Crystal; Symmetry; System; Functional; Remark; Result; experiment
MgV2S4; No. 58; -; r2SCAN+rVV10 with independent particles and HSE06's gap, where absorption reaches 1 per μm; by direct transitions alone, 0.04 eV above the indirect gap; absorption onset (α = 1 μm⁻¹) 1.44 eV; -
Rb2HfF6; No. 225; -; GGA-PBEsol; -; average volume per atom 18.8 Å³ per atom; Rb2HfF6 (P-3m1): volume = 17.43 Å³/atom (diffraction)
trirutile-type MgTa2O6; -; wavelength: 193; HSE06 with independent particles, at long wavelengths; -; "static refractive index (HSE06, independent-particle approximation) 2.05; HSE06 independent-particle birefringence in the long-wavelength limit 0.083"; refractive index = 2.18 (along c, direct focusing in a polarizing microscope)
Ba4OI6; No. 186; -; r2SCAN+rVV10 and r2SCAN; -; "maximum e_33 over all directions 0.16 C/m²; max. longitudinal piezo coefficient d 7.0 pC/N; maximum shear piezoelectric coefficient d 7.2 pC/N; magnitude of the piezoelectric charge constant under hydrostatic pressure 1.6 pC/N; largest longitudinal open-circuit electric field per unit uniaxial stress 91.4 mV m/N; highest thickness coupling coefficient k_t² 0.9 %"; -
HfNbSi; I4/mmm; -; r²SCAN; -; "D(E_F) with spin-orbit interaction 0.46 per eV per atom; binding energy per atom relative to free atoms (SOC included) 6.42 eV atom⁻¹"; -
Na4AuSn; No. 69; -; r²SCAN; -; "Au 5d PDOS per atom integrated over occupied states 9.8; E_F-referenced center of mass of the occupied Au 5d partial DOS -4.44 eV; Sn 5s PDOS per atom integrated over occupied states 1.7; E_F-referenced center of mass of the occupied Sn 5s partial DOS -6.99 eV; Sn 5p PDOS per atom integrated over occupied states 3.6; E_F-referenced center of mass of the occupied Sn 5p partial DOS -1.66 eV"; -
SbSe2; C2/m; at 300 K; r2SCAN+rVV10; -; "phonon thermal conductivity (κ_ph) 1.8 W/(m·K); k_L (no isotope scattering) 1.8 W/(m·K); κ_L at 100 nm grain size 1.4 W/(m·K); lattice thermal diffusivity 1.2 mm²/s; heat capacity at constant volume (C_v) 1.41 MJ/(m³ K); heat-capacity-weighted anharmonic linewidth-to-frequency ratio in percent 5.4"; -
CeEuAl2O6; No. 44; -; r²SCAN; -; "plasma energy ħω_p 0.52 eV; Fermi-surface rms average of v_F 0.27 ×10⁵ m/s; λ × ρ_0 70.8 ×10⁻¹⁶ Ω m²; min. plasma freq. 0.44 eV; largest intraband plasma frequency 0.63 eV; ρλ along the most favorable axis 56.7 ×10⁻¹⁶ Ω m²"; -
AgCu2Sn2; P-6m2; -; HSE; -; min. optical phonon freq. at Γ (imag. as negative) -46.46 1/cm; -
Pb4Zr3TiO12; P1; Zr on Ti's site, in the growth that favours it most; r2SCAN with HSE06 band edges; -; E_f(q = 0, E_F = E_VBM) -0.07 eV; -
CeSb3S6; No. 11; -; r2SCAN+rVV10; -; "valence-band effective DOS at 300 K 3.4e+20 per cm³; energy separation to the next valence band of the same spin 0.00 eV; separation of the valence-band edges of the two spin channels 1.03 eV"; -
Ti2BiSb; No. 57; 121Sb Mössbauer spectrum; r²SCAN; -; "Sb Mössbauer isomer shift with respect to InSb 1.43 mm/s; Sb Mössbauer quadrupole coupling constant e²qQ 0.85 mm/s; V_zz(Sb) 1.95 ×10²¹ V/m²; asymmetry parameter of the electric field gradient at Sb 0.98"; -
orthorhombic LiCuVO4; -; -; r²SCAN; -; "one-dimensional rms displacement of Li atoms at 298 K 0.127 Å; one-dimensional rms displacement of Cu atoms at 298 K 0.080 Å; one-dimensional rms displacement of V atoms at 298 K 0.070 Å; one-dimensional rms displacement of O atoms at 298 K 0.087 Å"; -
Y2Pt2Al3; No. 12; -; r²SCAN; -; "J_s 0.041 T; spin polarization of the density of states at the Fermi level 15 %"; -
Ca2CdTeO6; No. 14; -; r²SCAN; -; m_e* 0.44 m_0; -
C5H5Ag2Cl2NS; No. 14; -; r2SCAN+rVV10; -; distance between the nearest silver and chlorine atoms 2.48 Å; -
MgO; Fm-3m; F on O's site next to Li on Mg's site; r²SCAN; -; "minimum computed energy of the pair at 3.64 Å relative to the pair at its shortest separation (total charge 0) 0.42 eV; minimum computed energy of the pair at 4.7 Å relative to the pair at its shortest separation (total charge 0) 0.38 eV"; -
ZnMnSnN3; No. 21; -; r²SCAN; -; average volume per atom 12.7 Å³ per atom; -
Fr2H2Po; C2/c; -; HSE; -; calculated bandgap 2.65 eV; -
SrCu2Al3; No. 191; -; r²SCAN; -; "distance between the nearest copper and aluminum atoms 2.59 Å; distance between the nearest strontium and copper atoms 3.18 Å"; -
CaAl11; No. 141; -; r²SCAN; -; ρ × λ (worst axis) 13.0 ×10⁻¹⁶ Ω m²; -
LaPd2Zn2; No. 139; -; r²SCAN; -; bulk modulus B 97 GPa; -
ScRh3Sn2; No. 164; -; r²SCAN; -; calculated bandgap 0.00 eV; -
Nb(110)/monolayer antimonene contact; -; -; r2SCAN+rVV10; -; "ideal work of separation (unrelaxed) 1.66 J m⁻²; out-of-plane spacing between the 2D layer and the electrode 2.53 Å; work function Φ of the contact 4.68 eV; vacuum level change (sheet-covered minus bare surface) -0.410 eV"; -